DFT results

Compound	Space group	Theory	Volume [Å³ per atom]	experimental value
Be3SiB2	I-42d	DFT-PBE	8.6	-
WPtGe2	Fm-3m	PET-MAD-S 1.6 (machine-learned potential)	15.0	-
half-Heusler LuPdSb	F-43m	DFT (LDA)	21.5	-
SbAsO4	C2/c	r2SCAN+D4	12.3	SbAsO4 (P21/m): volume 14.65 Å³/atom (diffraction)